DFT results

DFT (r2SCAN) gives Co2CsP2 in #139 (+0.8% uniaxial deformation along [001]) a mean atomic volume of 19.8 Å3/atom.

r2SCAN+rVV10 gives SbF3 in P4/nmm a mean atomic volume of 22.4 Å3/atom. As measured, SbF3 (Ama2) has a volume of 16.76 Å³/atom (diffraction).

DFT (r2SCAN) gives Pd10VTa in #12 a mean atomic volume of 14.9 Å3/atom.

DFT (r2SCAN) predicts that potassium metaplumbate in #193 has a mean atomic volume of 16.2 Å3/atom. Experimentally, K2PbO3 (P63/mcm) has a volume of 15.87 Å³/atom (diffraction).

BEEF-vdW gives Zn3MgS2Se2 in #160 (+0.5% uniaxial deformation along [0001]) a mean atomic volume of 23.0 Å3/atom.

DFT (r2SCAN) gives K2Np2O7 in Imma a mean atomic volume of 16.5 Å3/atom.

DFT (r2SCAN) gives potassium tribromide in #166 a mean atomic volume of 47.1 Å3/atom.

DFT-PBEsol gives Mo3Co3Al2 in R32 (at 4 GPa) a mean atomic volume of 12.9 Å3/atom.

DFT (r2SCAN) gives GaMg2SbN4 in #31 a mean atomic volume of 12.8 Å3/atom.

DFT (r2SCAN) predicts that La6Ag2Au in P-3m1 has a mean atomic volume of 30.5 Å3/atom.

DFT (r2SCAN) gives V4GeC2Sb in P-6m2 a mean atomic volume of 12.7 Å3/atom.

r2SCAN+rVV10 gives SnIn3Ag12 in #123 a mean atomic volume of 18.1 Å3/atom.

PET-OMAD-S (machine-learned potential) gives K4Cu2AsSb in Amm2 (-1% uniaxial strain along [100]) a mean atomic volume of 29.2 Å3/atom.

PET-OMAD-S (machine-learned potential) predicts that AuSn3Nb8C4 in #44 (under 6 GPa pressure) has a mean atomic volume of 14.8 Å3/atom.

r2SCAN+U gives TiMnGeO6 in #31 a mean atomic volume of 9.7 Å3/atom.

MACE-MPA-0 (machine-learned potential) gives Sn3Pb3SeS5 in #8 ((100) biaxial strain, ε = +1.5%) a mean atomic volume of 28.4 Å3/atom.

DFT (LDA) gives Al5Ba in #191 a mean atomic volume of 21.8 Å3/atom.

DFT (r2SCAN) gives Co2FeCr in #44 a mean atomic volume of 11.6 Å3/atom.

r2SCAN+rVV10 gives C16H32CoN6O14 in #2 a mean atomic volume of 8.6 Å3/atom.

DFT (r2SCAN) gives SmKO2 in #166 a mean atomic volume of 17.1 Å3/atom.

DFT (r2SCAN) gives Al3Pt2MgCa2 in #8 a mean atomic volume of 20.6 Å3/atom.

EAM (force field) predicts that AuAg in R-3m has a mean atomic volume of 16.8 Å3/atom.

EAM (force field) gives titanium trialuminide in #123 a mean atomic volume of 17.0 Å3/atom.

r2SCAN+rVV10 gives Te6O11Cl2 in #63 a mean atomic volume of 16.0 Å3/atom. Measurements on Te6O11Cl2 (P21/m) find a volume of 16.12 Å³/atom (diffraction).

DFT (r2SCAN) gives Rh2CoMg in #123 a mean atomic volume of 13.9 Å3/atom.

revTPSS gives rock-salt RbI in Fm-3m a mean atomic volume of 52.3 Å3/atom. In the lab, RbI (Fm-3m) shows a volume of 49.47 Å³/atom (diffraction).

DFT (r2SCAN) gives lutetium orthotantalate in #88 a mean atomic volume of 11.8 Å3/atom. When LuTaO4 (P2/c) is measured, the volume is 11.92 Å³/atom (diffraction).

DFT-PBEsol predicts that Y2Si2O7 in Pcca has a mean atomic volume of 12.2 Å3/atom. Experimentally, Y2Si2O7 (C2/m) has a volume of 12.91 Å³/atom (100 K, diffraction).

DFT (r2SCAN) predicts that Au4Pt2La in #139 has a mean atomic volume of 19.2 Å3/atom.

DFT (r2SCAN) gives Ni2BaP2 in #139 a mean atomic volume of 18.4 Å3/atom.

DFT (r2SCAN) predicts that Ag2TiSb in #123 has a mean atomic volume of 18.6 Å3/atom.

DFT (r2SCAN) predicts that Zn3CuLa in #194 has a mean atomic volume of 18.6 Å3/atom.